DFT results

BaTe₂O₆ (Cmcm) by DFT-r2SCAN => bulk modulus 87 GPa; vs experimental value: bulk modulus = 88 GPa (synchrotron X-ray diffraction in a diamond-anvil cell)
ferroelectric NaNO₂ by DFT-r2SCAN => bulk modulus 30 GPa; vs experimental value: bulk modulus = 21.9 GPa (single crystal, X-ray diffraction in a diamond anvil cell)